PbO (space group Cmce, orthorhombic); HSE06; calculated bandgap energy: 2.55 eV; vs lab value: PbO (α, P4/nmm): band gap 1.96 eV (direct)
Rb3Mn2PaO8 (space group C2); HSE06; calculated bandgap energy: 2.26 eV
GaAl3PNAs2 (space group Cm, monoclinic); HSE12; calculated bandgap energy: 0.78 eV
ZrS2 (space group Fd-3m, cubic); CAM-B3LYP; calculated bandgap energy: 3.87 eV; vs lab value: ZrS2 (1T, P-3m1): band gap 1.7 eV
ordered CdAlSi0.5Ge0.5O4F (space group C2, monoclinic), -2.4% strain applied along the [010] axis; HSE06; calculated bandgap energy: 4.50 eV
Ce6ZnSi2S14 (space group P3, trigonal); HSE06; calculated bandgap energy: 2.74 eV; vs lab value: Ce6ZnSi2S14 (hexagonal, P63): band gap 1.8 eV
WVO4 (space group I4_1md, tetragonal), (110)-oriented surface, slab thickness = 9.4 Å; HSE06 (remark: doubtful); calculated bandgap energy: 0.92 eV
CaIn2O4 (space group P21/m); M05; calculated bandgap energy: 4.40 eV; vs lab value: CaIn2O4 (orthorhombic, Pnma): band gap 3.88 eV (powder, diffuse reflectance)
Cs2U3HfO12 (space group R-3m, rhombohedral); HSE06; calculated bandgap energy: 3.72 eV
SeTe (space group C2/m, monoclinic); optPBE-vdW; calculated bandgap energy: 0.00 eV; vs lab value: Se0.5Te0.5 (alloy, P3121): optical gap 0.75 eV (approximate, nominal composition, optical absorption)
K5Ba2Te3 (space group R3m, rhombohedral); r2SCAN+rVV10; calculated bandgap energy: 0.00 eV
4H-SnS2 (space group P63mc), +0.75% shear strain between [1-100] and [11-20]; HSE06+D3; calculated bandgap energy: 2.29 eV; vs lab value: unstrained SnS2 (4-layer polytype, P63mc): band gap 2.22 eV (optical absorption)
LuWF6 (space group Fm-3m), on the lattice of ScWF6; r²SCAN; calculated bandgap energy: 0.00 eV
SrZnO2 (space group Pnma), (010) surface, 8.3 Å film; HSE06; calculated bandgap energy: 2.95 eV; vs lab value: SrZnO2 (Pnma): band gap 3.95 eV (nanostructure, optical absorption edge)
K2AuOH (space group P21/m); HSE06; calculated bandgap energy: 2.73 eV
TiV2O7 (space group Pa-3); HSE06; calculated bandgap energy: 3.43 eV
TiSn9O20 (space group C2/m, monoclinic); HSE06; calculated bandgap energy: 3.25 eV
LaCu3Pd4O12 (space group Im-3, cubic); HSE06; calculated bandgap energy: 0.00 eV
1T-ZrTe2, ε = +4.5% along [1-100], all other strain components zero; HSE06+D3(BJ); calculated bandgap energy: 0.00 eV
In2Ga4AlAsSb6 (space group Cm); HSE06; calculated bandgap energy: 0.65 eV
WV2C2Si (space group P6_3/mmc, hexagonal); HSE06; calculated bandgap energy: 0.00 eV
Sc4HfAl2 (space group R-3m, rhombohedral), (0001)-oriented surface, slab thickness = 7.3 Å; HSE06; calculated bandgap energy: 0.00 eV
CeFeGe3 (space group I4mm, tetragonal), under 7.5 GPa; HSE06; calculated bandgap energy: 0.00 eV; vs lab value: CeFeGe3 (BaNiSn3 type, I4mm) at ambient pressure: band gap 0 eV (a metal, no gap)
Zn2TiO4 (space group Fd-3m, cubic), with the lattice vectors of Zn2HfO4; LDA; calculated bandgap energy: 3.21 eV; vs lab value: unstrained Zn2TiO4 (cubic inverse spinel, Fd-3m): optical gap 3.44 eV (direct Tauc plot, phase assigned within multiphase powder, diffuse reflectance Tauc plot)
MnZrCl6 (space group R-3, rhombohedral); HSE06; calculated bandgap energy: 3.99 eV
NiAu3 (space group P4/mmm, tetragonal), (110)-oriented surface, slab thickness = 4.1 Å; PBEsol; calculated bandgap energy: 0.00 eV
Ba2CuTeO6 (space group C2/m, monoclinic); HSE06+D3; calculated bandgap energy: 3.43 eV
ordered SnS0.2Te0.8 (space group R3m, rhombohedral), +1% biaxial strain parallel to (11-20); MGGAC (remark: doubtful: so small a gap may close between the k-points); calculated bandgap energy: 0.04 eV
CuTl3Sb2Te2 (space group P-4m2, tetragonal); r²SCAN; calculated bandgap energy: 0.00 eV
LiZn8GaSe2S8 (space group P21); HSE06; calculated bandgap energy: 2.96 eV
NaKZnS2 (space group P3m1, trigonal); HSE06; calculated bandgap energy: 1.30 eV
CdIn2S4 (space group Fd-3m, cubic), start: r²SCAN; GW (G0W0 from r2SCAN); calculated bandgap energy: 2.34 eV; vs lab value: band gap 2.21 eV (300 K, indirect, reflectivity)